First-principles data

Crystal & Symmetry & System & Theory & Remark & Result & observed \\
\hline
anti-B-sesquioxide-type Mg3N2 & - & - & r2SCAN shifted to the HSE06 gap & - & refractive index along the b axis at 589 nm 2.23; refractive index at 25° from [001] at a wavelength of 589 nm 2.30; principal refractive index at 589 nm (15° from a) 2.38 & Mg3N2 (Ia-3): refractive index = 2.3 (film, at 886 nm, spectroscopic ellipsometry) \\
PaKCs2S4 & P2/m, #10 & - & r2SCAN+rVV10 & - & energy spacing of the two uppermost valence bands 0.28 eV & - \\
ordered TlI0.5Cl0.5 & R3m, #160 & - & r2SCAN shifted to the HSE06 gap + spin-orbit coupling & - & ordinary index n_o at 589 nm (E ⊥ c) 2.46; n (E ∥ c, λ = 589 nm) 2.65 & - \\
PtRhCa4 & C2/c, #15 & - & r2SCAN & - & interband part of Im ε(ω) at a photon energy of 3 eV 6.8; interband part of Im ε(ω) at a photon energy of 5 eV 4.6 & - \\
Nd3CsTe4 & P6_3/mmc, #194 & - & r2SCAN+rVV10 & - & bulk elastic modulus 42 GPa & - \\
Ba3SrSn2 & Ibam & - & r2SCAN + spin-orbit coupling & The undoped crystal's own electrons and holes change the coefficient by 10 μV/K or more up to 10¹⁸ per cm³ at 300 K, up to 10¹⁹ at 600 K and up to 10²⁰ at 900 K, and the second set's often at heavier doping and lower temperature too. Those values hang on the gap, and on giving electrons and holes the same relaxation time. r2SCAN usually makes a gap too narrow & intrinsic σ/τ along c at 300 K 0.062 ×10¹⁸ per Ω m s; intrinsic σ/τ along c at 600 K 0.66 ×10¹⁸ per Ω m s; intrinsic σ/τ along c at 900 K 2.2 ×10¹⁸ per Ω m s & - \\
CuMgWMoO8 & P-1 & - & r2SCAN & - & formation energy -2.14 eV atom⁻¹ & - \\
Ni4MnSc & F-43m, #216 & - & SevenNet-0 (machine-learned potential) & - & Hill shear modulus 47.14 GPa; polycrystalline Young's modulus (Hill) 128.6 GPa; C11 197.1 GPa; C12 138.2 GPa; C44 64.66 GPa; Voigt-Reuss-Hill Poisson ratio ν_VRH 0.364 & - \\
Zn2HgMgSe4 & I-42m, #121 & - & r2SCAN and r2SCAN+rVV10 & - & electronic dielectric constant 6.50; ionic contribution to the dielectric constant 4.23; refr. index 2.55; birefringence δ 0.012; sub-bandgap reflectance 0.190; α_el 30.6 Å³ per formula unit & - \\
K4LiNp3O12 & I4/mmm & - & r2SCAN+U & - & zz component of the K electric-field-gradient tensor in its principal axis system 0.23 ×10²¹ V/m²; asymmetry parameter η of the K EFG tensor 0.25; absolute value of eQV_zz/h at the potassium nucleus 0.329 MHz; K NQR frequency ν_NQR (highest line) 0.166 MHz; zz component of the Li electric-field-gradient tensor in its principal axis system 0.023 ×10²¹ V/m²; asymmetry parameter η of the Li EFG tensor 0.00 & - \\
CdAg2SiSSe3 & Cm, #8 & +2% equibiaxial strain in (001), other strain components zero & HSE06 & - & lowest optical-branch frequency at the BZ center (negative for an imaginary mode) 38.96 cm^-1 & - \\
Mg4Ca5 & C2/m, #12 & - & r2SCAN & - & plasma energy ħω_p 4.02 eV; root-mean-square Fermi velocity 4.92 ×10⁵ m/s; ρ·λ 16.5 ×10⁻¹⁶ Ω m²; minimum plasma energy ħω_p 3.68 eV; maximum plasma energy ħω_p 4.46 eV; ρ × λ (best axis) 13.4 ×10⁻¹⁶ Ω m² & - \\
CoNb4Si (310) surface & P4/mcc, #124 & non-spin-polarized & PBEsol & - & γ_surf 2.90 J/m2 & - \\
Sc4Ga3Si & Pmm2 & - & r2SCAN & - & d ln M/d ln V 1.40; bulk modulus −V(∂P/∂V) 88.4 GPa & - \\
CaBa3Te2S3 & P6_3/m, #176 & temperature: 600, bands: hse06, carriers: electrons, doping: 19 & r2SCAN's bands fitted to HSE06's (with spin-orbit coupling) & - & E_g of the adopted band structure in HSE06 with spin-orbit interaction 0.93 eV & - \\
monoclinic Ag2CO3 & - & ε_[100] = -1.5%, uniaxial & LAK & - & volume per atom 13.1 Å³/atom & unstrained Ag2CO3 (P21/m): volume = 12.57 Å³/atom (diffraction) \\
ordered Hf0.75Ti0.25O2 & P-1, #2 & Al_Ti & DD-RSH-CAM & - & zero-phonon line (ZPL) for electron capture at q = 0 4.11 eV; lattice reorganization energy λ (e⁻ capture, initial q = 0) 1.46 eV; average phonon energy for electron capture in charge state 0 52 meV; lower-bound estimate of the Huang–Rhys parameter S for electron trapping in charge state 0 27.9; classical NMP barrier (e⁻ capture, initial charge state 0) 1.20 eV; E_em (radiative e⁻ capture, initial charge 0) 2.65 eV & - \\
MnCa2SbO6 & P-1, #2 & - & HSE06 & - & computed bandgap 2.38 eV & - \\
Sc2ZrTiO & P4/mmm & - & r2SCAN & - & maximum ρλ over the transport axes 28.8 ×10⁻¹⁶ Ω m² & - \\
LaNiC2 & Amm2 & (011) surface, ending in La over C & r2SCAN & - & workfunction 2.66 eV & - \\
Al9AuPt8Ta8Hf & P31m, #157 & - & r2SCAN & - & shear modulus of elasticity 85 GPa; modulus of elasticity in tension 220 GPa & - \\
Fm-3m Au(111) on Fddd Ag2SeO4(001) & - & - & r2SCAN+rVV10 & - & shortest distance across the interface 2.37 angstrom; interface dipole potential step ΔV -0.871 eV & - \\
Nb2VN3 & R32 & - & PBEsol & - & volume per atom 10.0 Å³/atom & - \\
AlYCO & P6_3mc, #186 & - & r2SCAN & - & formation energy -1.85 eV atom⁻¹ & - \\
Co2TiAl & P4/mmm & - & r2SCAN & - & net magnetic moment μ 0.25 μB per atom & Co2TiAl (L2_1, Fm-3m): saturation moment per atom = 0.177 μB \\
Cu2MgSr6 & Immm, #71 & - & r2SCAN & - & mean Bader effective charge Q_B of Sr 0.96 e; mean Bader effective charge Q_B of Mg -1.95 e; mean Bader effective charge Q_B of Cu -1.82 e & - \\
La3Sr2C10 & I4/mmm, #139 & - & r2SCAN, for the best-conducting or the mean polarisation & - & lowest plasmon resonance energy (max-conductivity or avg. polarization) 2.04 eV & - \\
inverse trirutile WCr2O6 (001) surface & P4_2/mnm, #136 & terminated by CrO2 over WO2 & r2SCAN+U & - & energy of the lowest unoccupied surface state below the CBM 0.42 eV; tensile surface stress τ averaged over in-plane directions -0.1 N/m & - \\
GaMg5La6 & Cmmm, #65 & - & r2SCAN & - & elastic modulus c11 76.3 GPa; elastic modulus c12 4.6 GPa; elastic modulus c13 30.1 GPa; elastic modulus c22 74.9 GPa; elastic modulus c23 30.3 GPa; elastic modulus c33 47.9 GPa & - \\
hexagonal Nb2AlC(0001)/trigonal Ge2As2Te5(0001) & - & - & r2SCAN+rVV10 with HSE06 band edges & this method failed a lab check: a barrier's change between two metals on one substrate & electron Schottky barrier 0.0504 eV; hole Schottky barrier 0.401 eV & - \\
AcScSO6 & P312 & - & SevenNet-0+D3(BJ) (machine-learned potential) & - & volume per atom 12.9 Å³/atom & - \\
a-Al40O60 & - & B_Al, site-averaged & r2SCAN & the same calculation in HSE06 failed its lab check; a learned potential made the glass & (1+/0) charge transition level above the VBM -0.04 eV; (0/1−) charge transition level above the VBM 4.98 eV & - \\